DFT results

1. lithium chromium fluoride (Li3CrF6) (space group R3): r2SCAN+U (remark: the magnetic order is undecided) net moment 0.3 μB/atom
2. Na2SnP2 (space group Cmc21): r2SCAN+rVV10 volume 23 Å³/atom
3. tin chloride (SnCl3) (space group R-3): r²SCAN calculated band gap 2.6 eV
4. intermetallic YAu2Ga2 (space group I4/mmm): r²SCAN density 10.56 g/cm³, cohesive energy 3.97 eV/atom, states at Fermi level 0.41 per eV per atom
5. antifluorite Mg2Sn, ε_biax = +1% in the (001) plane: GGA-PBEsol lowest optical phonon at the zone centre (negative if imaginary) 185.5 cm⁻¹
6. intermetallic Hf8MnPd3 (space group P4/mmm): r²SCAN (remark: the magnetic order is undecided) net moment 0.0 μB/atom
7. NiAsP (space group Cc): HSE06, on the structure from r2SCAN+rVV10, of the electrons alone, at long wavelengths birefringence in HSE06 0.198, refractive index in HSE06 4.041
8. intermetallic LiPt2 (space group Fd-3m): GGA-PBE energy of formation -0.4 eV/atom
9. Sc2O2Se (space group I4/mmm): r²SCAN volume 15 Å³/atom
10. Al6P2As3Sb (space group Cm): HSE06@PBE calculated smallest direct gap 2.128 eV
11. BiGa(PO4)2 (space group C2): r²SCAN volume 15 Å³/atom
12. lithium telluride (Li2Te) (space group P63/mmc): an optimally tuned hybrid (PBE-based) tuned share of exact exchange at short range 44.3 %, spread of the Wannier function that it's tuned on 2.88 Å²
13. rock-salt KBr: LDA volume 32 Å³/atom; vs experiment: volume = 35.69 Å³/atom (diffraction)
14. cubic LaCuO3: r²SCAN largest atomic moment 0.67 μB, magnetisation 0.00 T, lead of parallel spins over the best other order -52 meV per magnetic atom
15. ScSbSTe2 (space group R3m), sheet, 3 layers: LDA (VWN) (remark: doubtful: it includes the strain energy of another functional's geometry) cleavage energy 0.7 J/m2
16. MgCdAsCl (11-20) surface (space group P3m1), film thickness 8.8 Å: r2SCAN+D3(BJ) (remark: doubtful: the cells may differ in a second way, such as a distortion that only some of them made, so their differences needn't come from the stated change) surface electron affinity 4.8 eV
17. CuAu-I ordered InGaAs2 (space group P-4m2): GGA-PBEsol shear modulus (Hill average) 32.38 GPa, Young's modulus (Hill average) 82.58 GPa, elastic constant C11 109.2 GPa, elastic constant C12 26.69 GPa, elastic constant C13 46.68 GPa, elastic constant C33 92.45 GPa
18. scandium tungsten carbide (ScWC) (space group P4/nmm): GGA-PBE density 9.59 g/cm³, cohesive energy 6.57 eV/atom, states at Fermi level 0.78 per eV per atom
19. potassium lithium selenide (KLi3Se2) (space group P-3m1): HSE06 calculated least direct gap 3.95 eV
20. hafnium technetium antimonide (HfTc2Sb) (space group Fm-3m): r²SCAN energy of formation -0.4 eV/atom
21. manganese cobalt germanide (Mn6CoGe6) (space group P6/mmm): r²SCAN energy of formation 0.0 eV/atom
22. Eu2Mn12Co5 (space group R-3m): PBE+U largest spin moment on one atom 6.660 μB
23. Ga2AlAs2Sb (space group I-4m2): optB88-vdW (remark: without LO-TO splitting) top optical phonon 345 cm-1
24. goethite (FeO(OH)) (space group Pnma), gap: HSE06, wavelength: 589, thickness: 500: r2SCAN with independent particles and HSE06's gap, where absorption reaches 1 per μm photon energy at which absorption reaches 1 per μm 3.74 eV
25. sodium cadmium silicide (NaCdSi) (space group P4/nmm): PET-MAD-S 1.6 (machine-learned potential) elastic constant C44 17.79 GPa, Poisson's ratio (Hill average) 0.258, longitudinal speed of sound in a polycrystal 3.340 km/s, transverse speed of sound in a polycrystal 1.907 km/s, elastic Debye temperature 221.5 K
26. intermetallic YTaMo3W (space group R3m): GGA-PBE volume 19 Å³/atom
27. MnF3 (space group C2221), start: HSE06: spin-polarised G0W0@HSE06 margin from the conduction edge up to the lowest empty d level by G0W0 from HSE06 0.00 eV
28. Pb4MgIn2O8 (space group P-1): r²SCAN electronic permittivity 5.56, lowest optical vibration at Γ 47 cm⁻¹, highest vibration at Γ, with the longitudinal shift 596 cm⁻¹
29. C15 LaIr2, cell parameters taken from LaPt2: GGA-PBE (remark: doubtful) density of states within about 0.2 eV of the Fermi level 0.599 states/eV per atom
30. Rh2O3 (space group C2/m): r²SCAN energy of formation -0.7 eV/atom; vs experiment: Rh2O3 (phase not stated): formation enthalpy = -382.39 kJ/mol (298 K)
31. LaBeSiH (space group P4/nmm): r²SCAN phonon-limited resistivity at 300 K 69 μΩ cm
32. cubic SnTe: HSE06 (remark: doubtful: the step to a band edge, which was taken from another method's bands, may not hold here) calculated gap between filled and empty levels 0.000 eV